Reported measurements

## PbO (tetragonal, P4/nmm, 4 atoms per cell)
Experimental results
unit cell volume: 79.52 Å³, or 19.88 Å³ per atom

## LiZnBP2O11 (P61, Z = 6, 293 K, diffraction)
Experimental results
unit cell volume: 1217 Å³, or 12.67 Å³ per atom

## Sc2PbS4 (Pnma, 28 atoms per cell, diffraction)
Experimental results
unit cell volume: 599.2 Å³, or 21.40 Å³ per atom

## CuS (covellite, P63/mmc, 12 atoms per cell, single crystal, single-crystal XRD)
Experimental results
unit cell volume: 203.7 Å³, or 16.97 Å³ per atom

## MgH9C4N3O6 (Pnna, Z = 4, 298 K, diffraction)
Experimental results
unit cell volume: 877.8 Å³, or 9.54 Å³ per atom

## SrS (Fm-3m, Z = 4, powder, X-ray diffraction)
Experimental results
unit cell volume: 218.6 Å³, or 27.33 Å³ per atom

## HfSi (Pnma, Z = 4, diffraction)
Experimental results
unit cell volume: 135.7 Å³, or 16.97 Å³ per atom

## Eu2Mo3O12 (Pba2, 68 atoms per cell, 300 K, diffraction)
Experimental results
unit cell volume: 1168 Å³, or 17.17 Å³ per atom

## LiBr (NaCl structure, Fm-3m, Z = 4, x-ray diffraction)
Experimental results
unit cell volume: 165.5 Å³, or 20.68 Å³ per atom

## SnS2 (hexagonal, P-3m1, Z = 1)
Experimental results
unit cell volume: 67.84 Å³, or 22.61 Å³ per atom

## Cs2NaAlF6 (R-3m, hexagonal axes, Z = 6, diffraction)
Experimental results
unit cell volume: 985.1 Å³, or 16.42 Å³ per atom

## ThNi2 (P6/mmm, 3 atoms per cell, diffraction)
Experimental results
unit cell volume: 52.4 Å³, or 17.47 Å³ per atom